formula, source, unit cell volume [Å³]
"PuPd3 (Pm-3m, Z = 1, diffraction)", lab-measured, 68.67
"KAlSi2O6 (leucite, I41/a, Z = 16)", lab-measured, 2355
"Yb2Fe17 (P63/mmc, Z = 2)", lab-measured, 505.3
"NiSe2 (Pa-3, 12 atoms per cell, diffraction)", lab-measured, 211.8
"CsNa2 (MgZn2 type (C14), P63/mmc, 12 atoms per cell)", lab-measured, 699
"Ni2MnSn (L2_1, Fm-3m, Z = 4)", lab-measured, 221.7
"AlPO4 (α, P3121, Z = 3)", lab-measured, 231.4
"C10IOF4 (P21/c, Z = 4, 100 K, diffraction)", lab-measured, 836.4
"CeO (rock salt, Fm-3m, 8 atoms per cell, phase prepared at high pressure)", lab-measured, 131.8
"KBH8C6N4 (Cmc21, 80 atoms per cell, 150 K, diffraction)", lab-measured, 878.1
"YCo2 (Laves phase, Fd-3m, 24 atoms per cell, X-ray powder diffraction)", lab-measured, 375.7
"Er5C2Br9 (P21/c, 64 atoms per cell, diffraction)", lab-measured, 1781
"PtIn2 (cubic, Fm-3m, 12 atoms per cell)", lab-measured, 258
"Yb2SnGe2 (P4/mbm, 10 atoms per cell, single crystal, single-crystal XRD)", lab-measured, 238.5
"GdNi3 (R-3m, hexagonal axes, Z = 9, diffraction)", lab-measured, 529.2
"ZnFe2O4 (spinel, Fd-3m, Z = 8, powder, fine-grained, crystallites about 60 nm)", lab-measured, 601.6
"GaAu2 (Cmc21, Z = 8, diffraction)", lab-measured, 403.5
"SrPd3Si2 (orthorhombic ErRh3Si2-type, Imma, 24 atoms per cell, single crystal, 300 K, Imma setting, single-crystal XRD)", lab-measured, 418.8
"H20PtC3N2Cl2O5 (P-1, 66 atoms per cell, 150 K, diffraction)", lab-measured, 615.4
"Cu2MgSiSe4 (Pmn21, 16 atoms per cell, single crystal, 293 K, single-crystal X-ray diffraction)", lab-measured, 351.7
"TiO (NaCl type, Fm-3m, Z = 4, defective or distorted structure)", lab-measured, 72.86
"PdTe2 (CdI2 type (C6), P-3m1, Z = 1)", lab-measured, 72.01
"C12H25Cl3CuN4 (R3, hexagonal axes, 135 atoms per cell, 293 K, diffraction)", lab-measured, 1191
"C10H14B2Cl4N2O4Pd (P-1, Z = 1, 100 K, diffraction)", lab-measured, 422.4